CsEuAsS3 (P21/c): theory against experiment

Band gap. In the lab it is 2.0 eV. Calculations give 0.45 eV with r2SCAN+rVV10 and 2.05 eV with DFT-HSE06.

Volume. Experiment gives 27.98 Å³/atom (100 K, diffraction). Calculations give 27.72 Å³/atom with r2SCAN+rVV10.